DFT results

V$_2$Ni$_3$Si (R-3m, No. 166) / r2SCAN / resistivity times mean free path along worst axis 34.1 ×10⁻¹⁶ Ω m²
MgTiNi2Bi2 (I-42d), at 300 K / r2SCAN / lattice thermal conductivity within one 100 nm grain (a) 4.2 W/(m K) / lattice thermal conductivity within one 100 nm grain (b) 4.2 W/(m K) / lattice thermal conductivity within one 100 nm grain (c) 3.9 W/(m K)
Hg3SeS2 (Cmc21) / r2SCAN+rVV10 / states at the Fermi level 0.004 per eV per atom
La$_3$Pd$_5$Ge (Imma, No. 74) / r2SCAN / states at the Fermi level 0.45 per eV per atom
SrMg$_2$Ag (Cmcm, No. 63) / r2SCAN / width of hyperbolic range 0.00 eV / mean interband ε2 from 800 to 2500 nm 33
Na$_2$SeO$_4$ (Cmcm, No. 63), -1.5% uniaxial strain parallel to [010] / r2SCAN / volume 13.5 Å³/atom; vs observed: unstrained Na2SeO4 (Fddd): volume 13.94 Å³/atom (diffraction)
SrAl2Sn2 (P-3m1) / r2SCAN / volume 28.1 Å³/atom
stillwellite-type BaBPO$_5$ / r2SCAN / highest mode slope 5.4 cm-1/GPa / highest mode Gruneisen parameter 0.40 / least Gruneisen parameter of modes from 50 cm-1 -0.7 / bulk modulus 88 GPa
PdAg$_2$Sn$_4$ (C2/m, No. 12) / r2SCAN / bulk modulus 74 GPa
TlFe$_2$S$_2$ (Cmcm, No. 63) / r2SCAN / bulk modulus 47 GPa
scheelite LaNbO$_4$, +1.5% uniaxial strain parallel to [001] / PET-OMat-S (machine-learned potential) / energy relative to the unstrained cell 1.169 meV/atom / uniaxial stress, positive in tension 1.703 GPa
double perovskite Ba$_2$YNbO$_6$, +0.5% uniaxial strain parallel to [111] / GLLB-SC (remark: doubtful) / hole mass (harmonic mean over directions) 1.775 m_e
NpTaO$_5$ (C2/c, No. 15) / r2SCAN / energy above hull 19 meV/atom / cohesive energy 7.00 eV/atom / density 8.49 g/cm³ / formation energy with spin-orbit coupling -3.227 eV/atom
Bi4(P2S6)3 (P21/c) / r2SCAN+rVV10 / volume 23.8 Å³/atom
Na$_4$CdU$_3$N$_8$ (R-3m, No. 166) / HSE06 / calculated band gap 2.27 eV
Pb(111) on MgF2(110) (rutile structure) / r2SCAN+rVV10 (remark: this method failed a lab check: a work of adhesion's change between two substrates) / work of separation 0.33 J/m² / work of adhesion (at most twice the metal's surface energy) 0.33 J/m² / contact angle 107 degrees
UTeSe (Pnma, No. 62) / r2SCAN+rVV10 / mean Bader basin volume (U) 20.8 Å³ / mean Bader basin volume (Te) 32.9 Å³ / mean Bader basin volume (Se) 25.1 Å³
YbBiGeO$_5$ (Pbca, No. 61) / r2SCAN / mean Bader charge (Yb) 2.22 e / mean Bader charge (Bi) 1.95 e / mean Bader charge (Ge) 2.45 e / mean Bader charge (O) -1.32 e
RbNaMgP$_2$O$_7$ (Cmc2$_1$, No. 36) / r2SCAN (remark: has imaginary modes) / most imaginary phonon frequency -69 cm-1 / highest phonon frequency 1246 cm-1 / highest longitudinal phonon frequency at gamma 1246 cm-1
Fe$_6$NiPt$_5$ (Immm, No. 71) / r2SCAN / shear modulus 82.5 GPa / Young's modulus 219 GPa / Poisson ratio 0.33 / density 14 g/cm³ / hydrostatic bulk modulus 212 GPa / universal anisotropy index 0.95
Th$_2$Fe$_3$Pd$_{15}$ (P4/mmm, No. 123) / r2SCAN / bulk modulus 166 GPa
Ba$_4$Mn$_2$PtO$_{10}$ (Cmce, No. 64) / r2SCAN+U / elastic constant (C44) 56.4 GPa / elastic constant (C55) 48.9 GPa / elastic constant (C66) 45.1 GPa
Ba$_2$TeO$_5$ (C2, No. 5) / r2SCAN / field gradient Vzz (Ba) -9.54 ×10²¹ V/m² / field gradient's asymmetry (Ba) 0.31 / quadrupole coupling size (Ba) 54.4 MHz / highest NQR line (Ba) 27.7 MHz / field gradient Vzz (Te) -3.61 ×10²¹ V/m² / field gradient's asymmetry (Te) 0.80
BaPt$_2$Sb$_2$ (C2/m, No. 12), Mössbauer signal from 121Sb nuclei / r2SCAN+rVV10 / isomer shift against InSb (Sb) 0.08 mm/s / quadrupole coupling (Sb) -9.15 mm/s / field gradient Vzz (Sb) 20.9 ×10²¹ V/m² / field gradient's asymmetry (Sb) 0.40
Ru2B3 (P63/mmc), Pd substituting for Ru, 1 in 16 / r2SCAN / substitution energy 2.10 eV
BaMgO2 (P4/nmm), K on Ba's site, in the growth that favours it most / r2SCAN with HSE06 band edges (remark: further charges may be stable) / formation energy with Fermi level at valence band top (charge +1) 1.16 eV / formation energy with Fermi level at valence band top (charge 0) 0.55 eV / formation energy with Fermi level at valence band top (charge -1) 1.46 eV
BaSr2ZnSi2O8 (P-3m1) / HSE06 / volume 13.2 Å³/atom
Sr2CaGa2As4 (C2/m), -2.4% biaxial strain in the (001) plane / MACE-MPA-0 (machine-learned potential) / volume 24.9 Å³/atom
NbP2 (C2/m) / r2SCAN / rms displacement along one axis at 0 K (Nb) 0.030 Å / rms displacement along one axis at 0 K (P) 0.045 Å
Ti$_2$N$_2$O (Cmc2$_1$, No. 36) / GAM / shear modulus (Hill average) 31.98 GPa / Young's modulus (Hill average) 86.35 GPa / Poisson's ratio (Hill average) 0.350 / longitudinal speed of sound in a polycrystal 7.054 km/s / transverse speed of sound in a polycrystal 3.389 km/s
4H-SiC, nearest-neighbor C$_{\mathrm{Si}}$–Mg$_{\mathrm{Si}}$ pair / HSE06 (remark: another spin is within 0.1 eV) / net spin moment (charge +1) 3 μB / net spin moment (charge 0) 2 μB
MnTiF$_6$ (Fm-3m, No. 225), under biaxial strain of -0.5% in the (111) plane / HSE06 / largest spin moment on one atom 4.232 μB